Simulation summary

| Compound | Space group | System | experiment | Functional | Remark | Formation energy [eV/atom] |
|---|---|---|---|---|---|---|
| MoWGe₄ | F222, #22 | - | - | SCAN+rVV10 | doubtful: it includes the strain energy of another functional's geometry | 0.0 |
| CaIrRuSi2 | I-4m2 | - | - | RPA@r2SCAN | - | -0.8 |
| Ba₂MnPt₂ | P-3m1, #164 | - | - | r2SCAN+rVV10 | - | -0.6 |
| Mn₁₀Ge₃Si₃ | P-62m, #189 | - | - | r2SCAN | - | -0.3 |
| HgIn2Te2 | P21/m | - | - | r2SCAN+rVV10 | - | -0.3 |
| Ca₂LaSi₆ | P6/mmm, #191 | - | - | r2SCAN | - | -0.5 |
| EuMnO3 | Pnma | - | - | PBE+U | - | -2.6 |
| In₃As₅O₁₂ | I-43m, #217 | - | - | r2SCAN+rVV10 | - | -1.5 |
| Ca₄La₄Sb₃As | Amm2, #38 | - | - | MACE-MPA-0 (machine-learned potential) | - | -0.9 |
| thulium(III) phosphate (TmPO₄) | I4₁/amd, #141 | - | formation enthalpy = -1965 kJ/mol (powder, 298.15 K, oxide-melt solution calorimetry) | r2SCAN0 | - | -3.4 |
| Hf₀.₂₅V₀.₇₅N | Fm-3m, #225 | substitutionally disordered alloy | - | r2SCAN | - | -1.4 |
| NbCoNi | Cmcm, #63 | - | - | optB88-vdW | - | -0.2 |
| ZnWSiN₄ | I2₁2₁2₁, #24 | - | - | r2SCAN | - | -0.6 |
| Sc2AgSn | P4/mmm | - | - | r2SCAN | - | -0.5 |
| Ti3AuH3 | Pm-3n | - | - | r2SCAN | - | -0.5 |
| Fe2VSn | Fm-3m | - | - | r2SCAN+rVV10 | - | 0.0 |
| Ca2TeF2 | P-3m1 | - | - | HSE06 | - | -3.1 |
| Ti₃C₂N | Immm, #71 | - | - | PBEsol | - | -1.3 |
| MnIrCl₆ | C2, #5 | atomically thin sheet, 1L | - | LDA | doubtful: it includes the strain energy of another functional's geometry | -0.8 |
| BaRu₂O₅ | P-6m2, #187 | - | - | r2SCAN | - | -1.7 |
| In₃VCl₆ | P2₁/c, #14 | - | - | r2SCAN+U+rVV10 | - | -1.2 |
| Pd₄AgZn₁₅ | P4/mmm, #123 | - | - | r2SCAN | - | -0.3 |
| Ca3LaPd8 | R3m | - | - | r2SCAN | - | -0.7 |
| C₁₆H₁₂BrN₃S | P-1, #2 | - | - | r2SCAN+rVV10 | - | 0.1 |